{"formula": "O₄SiSr₂", "sg": "No. 164", "xc": "DD-r2SCANH with spin-orbit coupling", "calculated band gap [eV]": 7.5}
{"formula": "β-NiZn", "sg": "No. 221", "xc": "r2SCAN", "density of states within about 0.2 eV of the Fermi level [states/eV per atom]": 0.565, "mean Fermi velocity [10⁵ m/s]": 4.546}
{"formula": "CdI₂", "case": "free-standing 2D crystal", "xc": "PBEsol", "electron affinity [eV]": 3.8}
{"formula": "CGe", "sg": "No. 166", "case": "uniaxially strained by +3% along [11̄00]", "xc": "LDA", "hole mass (harmonic mean over directions) [m_e]": 0.309}
{"formula": "brookite O₂Ti", "xc": "LDA", "calculated band gap [eV]": 2.3, "measured": "band gap = 3.2 eV (brookite, approximate)"}
{"formula": "Lu₅Na₂O₁₀Rb₃", "sg": "No. 12", "xc": "r2SCAN", "net magnetic moment [μB per atom]": 0.0}
{"formula": "KRbSe₂Te", "sg": "No. 36", "xc": "r2SCAN", "volume [Å³ per atom]": 34}
{"formula": "Ba₃Bi₂Ca₃In", "sg": "No. 189", "xc": "r2SCAN", "formation energy [eV per atom]": -0.9}
{"formula": "Ag₃LiTe₄", "sg": "No. 62", "xc": "an independent-particle absorption spectrum (r2SCAN+rVV10, shifted to HSE06's gap)", "birefringence at 589 nm": 1.235, "refractive index at 589 nm": 4.27, "calculated height of the onset of absorption above the band gap [eV]": 0.07}
{"formula": "O₂SSc₂", "sg": "No. 194", "xc": "r2SCAN", "remark": "without LO-TO splitting", "highest zone-center phonon frequency [cm⁻¹]": 624}
{"formula": "VCo2Ga5", "sg": "P42/m", "xc": "r2SCAN", "energy above competing phases [meV/atom]": 108, "states at Fermi level [per eV per atom]": 0.57}
{"formula": "HfTe2", "case": "sheet, two layers, parallel, Te over Te", "xc": "PBEsol", "density of states within about 0.2 eV of the Fermi level [states/eV per atom]": 0.273}
{"formula": "Bi₂BrClO₂", "sg": "No. 74", "case": "free-standing 2D crystal, 1 ML", "xc": "PBE+D3(BJ)", "cleavage energy [J/m²]": 0.3}
{"formula": "TaNbSi", "sg": "P3m1", "xc": "PBEsol", "density [g/cm³]": 9.722, "mean distance to the nearest neighbour [Å]": 2.539, "lattice constant a [Å]": 3.316, "lattice constant c [Å]": 5.415, "mean distance from the Si site to its 6 nearest neighbours [Å]": 2.541}
{"formula": "Ge₂LiPd", "sg": "No. 55", "xc": "r2SCAN", "density [g/cm³]": 6.72, "energy above competing phases [meV/atom]": 68, "cohesive energy [eV/atom]": 3.69, "states at Fermi level [per eV per atom]": 0.25}
{"formula": "As₂Hf₃Mo₃Si", "sg": "No. 189", "xc": "r2SCAN", "formation energy [eV per atom]": -0.8}
{"formula": "CrLa₂NiO₆", "sg": "No. 14", "xc": "r2SCAN+U fit to orders, mean field", "mean-field Curie temperature by the fit to orders [K]": 119}
{"formula": "InN₃ScY", "sg": "No. 156", "xc": "SevenNet-0 (machine-learned potential)", "lowest optical phonon at the zone centre (negative if imaginary) [cm⁻¹]": 101.5}
{"formula": "YMgTl", "sg": "P63mc", "xc": "r2SCAN", "density [g/cm³]": 6.96, "energy above competing phases [meV/atom]": 50, "cohesive energy [eV/atom]": 3.04, "states at Fermi level [per eV per atom]": 0.23}
{"formula": "CNb₃Rh₃Ti₂", "sg": "No. 193", "xc": "r2SCAN", "largest atomic moment [μB]": 0.05, "magnetisation [T]": 0.03, "size of the spin polarisation at Fermi level [%]": 13, "lead of parallel spins over the best other order [meV per magnetic atom]": 1}
{"formula": "Mo₃P₂Si", "sg": "No. 189", "xc": "r2SCAN", "resistivity at 300 K of a square wire 8 nm wide in r2SCAN [μΩ cm]": 19.6}
{"formula": "double perovskite Ba₂O₆WZn", "xc": "PET-OMat-S (machine-learned potential)", "volume [Å³ per atom]": 14, "measured": "volume = 13.37 Å³/atom (diffraction)"}
{"formula": "CI₂Y₂", "sg": "No. 164", "xc": "r2SCAN+D4", "volume [Å³ per atom]": 27}
{"formula": "AlGaP₂", "sg": "No. 160", "case": "lattice parameters set to GaAlAs₂ values", "xc": "vdW-DF-cx", "mean electron effective mass [electron masses]": 0.10}
{"formula": "Ba2AlTaO6", "sg": "Fm-3m", "xc": "MACE-MPA-0 (machine-learned potential)", "remark": "without LO-TO splitting", "highest zone-center phonon frequency [cm⁻¹]": 742}
{"formula": "Ir₂Li₅PdPt₂", "sg": "No. 187", "case": "wavelength: 633, thickness: 10", "xc": "r2SCAN+rVV10, from the optical spectrum", "plasma energy of the free electrons [eV]": 6.73}
{"formula": "Mo₂S₃Se", "sg": "No. 11", "case": "free-standing 2D crystal, layer count 2", "xc": "PBE+D3(BJ)", "cleavage energy [J/m²]": 0.5}
{"formula": "Al₂TaTi", "sg": "No. 123", "xc": "MACE-MPA-0 (machine-learned potential)", "volume [Å³ per atom]": 16}
{"formula": "Li3BiBrCl5", "sg": "P1", "xc": "PBEsol", "density [g/cm³]": 3.62}
{"formula": "CoO2", "sg": "Pbcn", "xc": "r2SCAN", "shear modulus [GPa]": 156, "Young's modulus [GPa]": 390}
{"formula": "IrAl3", "sg": "P63/mmc", "case": "-1.5% biaxial strain in the (0001) plane", "xc": "r2SCAN", "density of states within about 0.2 eV of the Fermi level [states/eV per atom]": 0.202, "energy relative to the unstrained cell [meV/atom]": 9.954, "mean in-plane stress, positive in tension [GPa]": -7.260}
{"formula": "HfN₂Ti", "sg": "No. 160", "xc": "PBEsol", "density of states within about 0.2 eV of the Fermi level [states/eV per atom]": 0.381, "mean Fermi velocity [10⁵ m/s]": 4.779, "shear modulus (Hill average) [GPa]": 86.19, "Young's modulus (Hill average) [GPa]": 226.9, "elastic constant C11 [GPa]": 323.5, "elastic constant C12 [GPa]": 148.4}